Computed values

With r2SCAN meta-GGA, we obtain for Al14 Ga4 Li1 Mg1 Sc2 Zn2 (P4mm) a ρ of 3.83 g/cm3, an energy relative to the most stable decomposition products of 62 meV/atom, an E_coh of 3.33 eV per atom and a Fermi-level density of states of 0.35 per eV per atom. Calculations on Ag2 Ge1 O6 Te1 (P-31c) (300 K) with r2SCAN meta-GGA yield a κL along a in a single 100 nm grain of 2.6 W m-1 K-1, a κL ∥ b (within one 100 nm grain) of 2.6 W m-1 K-1 and a lattice thermal conductivity along the c axis within a single 100 nm grain of 0.86 W m-1 K-1. With r2SCAN meta-GGA, we obtain for a Ge1 Os1 Sc1(11-20) slab (P-62m) (2 Sc termination above Os) a work function of 3.71 eV. With r2SCAN meta-GGA, we obtain for the (211) surface of quadruple perovskite SrCu3Fe4O12 (Im-3) (ending in O over O and SrCuFe2) a work function of 4.79 eV. With r2SCAN+rVV10, we obtain for Hg1 In2 Te2 (P2_1/m) an ω_max of 136 cm-1. With r2SCAN meta-GGA, we obtain for Cs2 F6 Nb1 (P-3m1) a 298 K rms displacement ⟨u_c²⟩^(1/2) of cesium atoms of 0.145 Å, an rms displacement of Cs perpendicular to c at 298 K of 0.142 Å, a 298 K rms displacement ⟨u_c²⟩^(1/2) of niobium atoms of 0.127 Å, an rms displacement of Nb perpendicular to c at 298 K of 0.115 Å, a 298 K rms displacement ⟨u_c²⟩^(1/2) of fluorine atoms of 0.168 Å and an rms displacement of F perpendicular to c at 298 K of 0.172 Å. Calculations on a BaZrO3 (110)/BAs (110) stack with r2SCAN+rVV10 yield an ideal work of separation (W_sep) of 1.48 J/m², a shortest nearest-neighbor distance across the interface of 1.42 Å and an interfacial dipole energy of -2.54 eV. With HSE06 hybrid DFT, we obtain for the O 1s XPS peak of β-TeO2 (Pbca) a VBM-referenced binding energy (BE) of 527.83 eV. Calculations on Cs2 Li1 O4 V1 (Cmc2_1) with r2SCAN meta-GGA yield a shear modulus G of 11.8 GPa, an elastic modulus of 31.6 GPa, a Poisson's ratio σ of 0.34, a ρ of 4.25 g/cm3, a bulk modulus of elasticity of 31.8 GPa and a Ranganathan–Ostoja-Starzewski anisotropy index of 2.4. Calculations on a Ga2Te5 (101)/CdO (100) stack with r2SCAN+rVV10 with HSE06 band edges yield a VBO (film − the substrate) of 1.30 eV and a CBO (film − the substrate) of 1.92 eV. With r2SCAN+rVV10, we obtain for a MgPd (100)/Sr4As2O (001) stack a shortest nearest-neighbor distance across the interface of 2.62 Å and an interfacial dipole energy of 2.27 eV. Calculations on Cr1 O24 P6 Sn2 V3 (P1) with r2SCAN+U yield a bulk modulus B of 55 GPa. Calculations on C8H24La2O20P4 (P-1) with r2SCAN+rVV10 yield a zz component of the La electric-field-gradient tensor in its principal axis system of -7.01 ×10²¹ V/m², an asymmetry parameter η of the La EFG tensor of 0.40, an absolute value of the nuclear quadrupole coupling constant of lanthanum of 34.9 MHz and a highest La NQR frequency of 7.36 MHz. Calculations on an AlAs (110)/SiGe (110) stack with r2SCAN+rVV10 (remark: not checked against measurements) yield a VBO (film − the substrate) of -0.90 eV and a CBO (film − the substrate) of 0.09 eV. Calculations on ordered K0.5Na0.5C (Pnma) with r2SCAN meta-GGA yield a ⟨q_Bader⟩(K) of 0.81 e, a ⟨q_Bader⟩(Na) of 0.84 e and a ⟨q_Bader⟩(C) of -0.83 e. Calculations on C24H24MnN6O10 (P-1) with r2SCAN+rVV10 shifted to the HSE06 gap yield a lowest photon energy with direct absorption coefficient α_dir ≥ 1 μm⁻¹ of 5.03 eV, a calculated absorption onset relative to the band gap of 1.71 eV, a lowest photon energy with direct absorption coefficient α_dir ≥ 10 μm⁻¹ of 5.08 eV, an absorption coefficient at 589 nm from direct transitions of 0.00 per μm and an ideal solar conversion efficiency of a 0.5 micron thick PV cell without phonon-assisted absorption of 0.3 %. Calculations on MgHgZn2Te4 (Amm2) (+2% biaxial strain in the (010) plane, other dimensions held) with DFT (PBEsol) yield an E(ε) − E(0) of 7.309 meV/atom and a ⟨σ∥⟩ (tension positive) of 1.913 GPa. Calculations on Cs2MgF4 (I4/mmm) with r2SCAN+rVV10 yield a ΔEf of -3.40 eV per atom. Calculations on Cu1 Ni6 Zn2 (C2/m) with r2SCAN meta-GGA yield a single-crystal elastic constant C11 of 299 GPa, a single-crystal elastic constant C12 of 159 GPa, a single-crystal elastic constant C13 of 111 GPa, a single-crystal elastic constant C22 of 252 GPa, a single-crystal elastic constant C23 of 160 GPa and a single-crystal elastic constant C33 of 301 GPa. With r2SCAN+U, we obtain for Ac2 Co1 O6 Zn1 (R-3) an absolute value of the nuclear quadrupole coupling constant of cobalt of 144 MHz, a highest Co NQR frequency of 30.9 MHz, a zz component of the Ac electric-field-gradient tensor in its principal axis system of 4.09 ×10²¹ V/m², an asymmetry parameter η of the Ac EFG tensor of 0.01, a zz component of the O electric-field-gradient tensor in its principal axis system of 10.3 ×10²¹ V/m² and an asymmetry parameter η of the O EFG tensor of 0.14. Calculations on Ga1 Pd3 Sn4 Y2 (P-4m2) with r2SCAN meta-GGA yield a real dielectric function ε1(633 nm) of 3.3 and an optical dielectric constant (imaginary part, 633 nm) of 23. Calculations on Na2Pt3Pb5 (Cmc21) with r2SCAN with the coupling to phonons yield an electronic specific heat coefficient γ calculated with r2SCAN of 19.78 mJ/(mol K²). With HSE06 + spin-orbit coupling, we obtain for Hg2 Se4 Sn1 (I-4) an intrinsic σ/τ along the a axis at 600 K of 0.00043 ×10¹⁸ per Ω m s, an intrinsic σ/τ along the a axis at 900 K of 0.017 ×10¹⁸ per Ω m s, a σc/τ (undoped, 600 K) of 0.00037 ×10¹⁸ per Ω m s and a σc/τ (undoped, 900 K) of 0.014 ×10¹⁸ per Ω m s. With r2SCAN+D3(BJ), we obtain for C10H8N2S (P-1) (under 1.5 GPa) an a of 5.405 Å, a unit cell dimension b of 7.759 Å, a c-axis length of 10.10 Å, a ρ of 1.624 g/cm3, a mean nearest-neighbor separation of 1.168 Å and a shortest H–neighbor distance in the first coordination shell of 1.077 Å. When C10H8N2S (P-1) is measured, a = 5.628, b = 8.359, c = 10.3 Å (120 K, X-ray diffraction, on the paper's own axes). Calculations on Bi1 Ni1 O3 (P2_1/c) with r2SCAN meta-GGA (remark: the magnetic order is undecided) yield a magnetic moment per atom of 0.20 Bohr magnetons per atom. With r2SCAN meta-GGA, we obtain for ordered Pd3In0.5Al0.5 (P4/mmm) a zz component of the In electric-field-gradient tensor in its principal axis system of 1.28 ×10²¹ V/m², an asymmetry parameter η of the In EFG tensor of 0.00, an absolute value of the nuclear quadrupole coupling constant of indium of 23.8 MHz, a highest In NQR frequency of 3.97 MHz, a zz component of the Al electric-field-gradient tensor in its principal axis system of -0.20 ×10²¹ V/m² and an asymmetry parameter η of the Al EFG tensor of 0.00. Calculations on Cu2 La1 Li1 P2 (P-3m1) with r2SCAN meta-GGA yield a ρ of 5.731 g/cm3, a mean nearest-neighbor separation of 2.516 Å, an a of 4.043 Å, a c-axis length of 6.856 Å and a mean interatomic distance between lanthanum and its 14 nearest neighbouring atoms of 3.205 Å. Calculations on La1 Si3 Y1 (Cmcm) with r2SCAN meta-GGA yield a Drude plasma frequency of 3.19 eV, a square root of the mean-square Fermi velocity of 4.70 ×10⁵ m/s, a product of electrical resistivity ρ and carrier mean free path λ of 24.6 ×10⁻¹⁶ Ω m², a lowest Drude plasma frequency of 2.53 eV, a maximum plasma energy ħω_p of 4.16 eV and a ρλ product along the best axis of 15.3 ×10⁻¹⁶ Ω m². With r2SCAN+rVV10, we obtain for Ag2 Bi4 Sr3 (C2/m) a zz component of the Ag electric-field-gradient tensor in its principal axis system of 6.52 ×10²¹ V/m² and an asymmetry parameter η of the Ag EFG tensor of 0.00. With r2SCAN meta-GGA, we obtain for a Ba1 Ca1 O7 V2(101) slab (Pnma) (a half-occupied layer of O termination above O, VO, O, BaVO2, a half-occupied layer of O and O) a surface energy γ of 0.61 J/m². Calculations on LaZn2Si2 (I4/mmm) with r2SCAN with the coupling to phonons yield an electronic specific heat coefficient γ calculated with r2SCAN of 6.12 mJ/(mol K²). With r2SCAN + spin-orbit coupling, we obtain for hole carriers in half-Heusler ScPtSb (remark: The undoped crystal's own electrons and holes change the coefficient by 10 μV/K or more up to 10¹⁸ per cm³ at 600 K and up to 10¹⁹ at 900 K, and the second set's often at heavier doping and lower temperature too. Those values hang on the gap, and on giving electrons and holes the same relaxation time. HSE06 gives these bands a gap of 0.79 eV) a Seebeck coefficient (1e+18 cm⁻³ doping, 900 K) of 185 uV/K, a Seebeck coefficient (1e+19 cm⁻³ doping, 900 K) of 313 uV/K, a Seebeck coefficient (1e+20 cm⁻³ doping, 900 K) of 202 uV/K and a Seebeck coefficient (1e+21 cm⁻³ doping, 900 K) of 79 uV/K.